First-principles data

According to SOGGA, zinc-blende ZnSe (F-43m, #216) (remark: doubtful) has a mean electronic relative permittivity of 7.424 and a long-wavelength refractive index (mean over directions) of 2.725. As measured, ZnSe (F-43m) has an electronic permittivity of 6.2 (zincblende, 300 K) and a refractive index of 2.66 (at 588 nm). At the PBEsol level, hexagonal NaClF2 (P63/mmc, #194) shows a mean electronic relative permittivity of 2.279, a long-wavelength refractive index (mean over directions) of 1.510 and a birefringence (extraordinary less ordinary index) of 0.338. At the PBEsol level, Ruddlesden-Popper Sr2TiO4 (I4/mmm) (+3% uniaxial strain along [110]) shows a mean electronic relative permittivity of 5.041 and a long-wavelength refractive index (mean over directions) of 2.245. When unstrained Sr2TiO4 (I4/mmm) is measured, the electronic permittivity is 4.5 (powder, infrared reflectivity fit). According to r2SCAN, rhombohedral LiIrSe2 (R-3m, #166) (remark: doubtful) has a mean electronic relative permittivity of 11.25 and a long-wavelength refractive index (mean over directions) of 3.354. According to PBEsol, monoclinic K3NaC4N4 (Pm, #6) has a mean electronic relative permittivity of 1.615 and a long-wavelength refractive index (mean over directions) of 1.271. According to PBEsol+D3(BJ), monoclinic RbSbO2 (C2/c, #15) has a mean electronic relative permittivity of 3.626 and a long-wavelength refractive index (mean over directions) of 1.904. According to r²SCAN+D4, tetragonal K2SCl4Br2 (I4/m, #87) has a mean electronic relative permittivity of 3.831 and a long-wavelength refractive index (mean over directions) of 1.957. According to SG4, R-Nb2O5 (C2/m, #12) (uniaxial strain ε = -1% along [001]) has a mean electronic relative permittivity of 5.242 and a long-wavelength refractive index (mean over directions) of 2.290. Measurements on unstrained Nb2O5 (B, C2/c) find a refractive index of 2.64 (at 632.8 nm). At the PBEsol level, orthorhombic GaAlB2As4 (Amm2, #38) (remark: doubtful) shows a mean electronic relative permittivity of 12.28, a mean lattice thermal conductivity at 300 K of 47.88 W/(m K), a mean lattice thermal conductivity at 300 K with a single isotope of each element of 49.52 W/(m K) and a long-wavelength refractive index (mean over directions) of 3.504. At the PBEsol level, HgHfF6 (R-3) shows a mean electronic relative permittivity of 2.399, a long-wavelength refractive index (mean over directions) of 1.549 and a birefringence (extraordinary less ordinary index) of 0.011. According to r²SCAN+D3(BJ)-ATM, ScAsS3 (R3c) has a mean electronic relative permittivity of 6.775 and a long-wavelength refractive index (mean over directions) of 2.603. At the PBEsol level, LiLa2AuO2Se2 (P-4m2) (remark: doubtful) shows a mean electronic relative permittivity of 7.900 and a long-wavelength refractive index (mean over directions) of 2.811. According to PBEsol, tetragonal PbSi6C7 (I-4m2, #119) (remark: doubtful) has a mean electronic relative permittivity of 8.012, a mean lattice thermal conductivity at 300 K of 135.8 W/(m K), a lattice thermal conductivity across the c axis at 300 K of 184.8 W/(m K), a mean lattice thermal conductivity at 300 K with a single isotope of each element of 148.7 W/(m K) and a long-wavelength refractive index (mean over directions) of 2.831. At the PBEsol level, monoclinic Tl2InH3F6 (C2/m, #12) shows a mean electronic relative permittivity of 2.602 and a long-wavelength refractive index (mean over directions) of 1.613. At the PBEsol level, monoclinic Ba4PIBr4 (Cm, #8) shows a mean electronic relative permittivity of 4.205 and a long-wavelength refractive index (mean over directions) of 2.051. At the r2SCAN level, CsK3Au2Bi2 (Pm) (remark: doubtful) shows a mean electronic relative permittivity of 7.699 and a long-wavelength refractive index (mean over directions) of 2.775. According to r²SCAN+D4, LiCuAl2Te4 (I-4) has a mean electronic relative permittivity of 7.030, a long-wavelength refractive index (mean over directions) of 2.651 and a birefringence (extraordinary less ordinary index) of -0.002. According to r²SCAN+D3(BJ), triclinic CaCd2Al2Se6 (P1, #1) has a mean electronic relative permittivity of 5.154 and a long-wavelength refractive index (mean over directions) of 2.270. According to r2SCAN, monoclinic Ba2Ag5AsSe5S (Cm, #8) (remark: doubtful) has a mean electronic relative permittivity of 9.573 and a long-wavelength refractive index (mean over directions) of 3.094. According to PBEsol, rhombohedral CaBi2TiO6 (R3, #146) has a mean electronic relative permittivity of 6.301, a long-wavelength refractive index (mean over directions) of 2.510 and a birefringence (extraordinary less ordinary index) of -0.149. According to PBEsol, orthorhombic Ag4BrCl3 (Amm2, #38) (remark: doubtful) has a mean electronic relative permittivity of 4.166 and a long-wavelength refractive index (mean over directions) of 2.041. At the PBEsol level, rhombohedral KScSTe (R3m, #160) (remark: doubtful) shows a mean electronic relative permittivity of 8.063 and a long-wavelength refractive index (mean over directions) of 2.840. At the r²SCAN+D3(BJ)-ATM level, monoclinic ScSb2SeS3Br (Cm, #8) shows a mean electronic relative permittivity of 8.415 and a long-wavelength refractive index (mean over directions) of 2.901. At the r²SCAN+D3(BJ) level, LuYO3 (P2/m) shows a mean electronic relative permittivity of 4.170 and a long-wavelength refractive index (mean over directions) of 2.042.